{"formula": "KF", "sg": "Fm-3m, cubic", "xc": "GGA-PBEsol", "volume [Å³/atom]": 18.7, "measured": "volume = 19.11 Å³/atom (diffraction)"}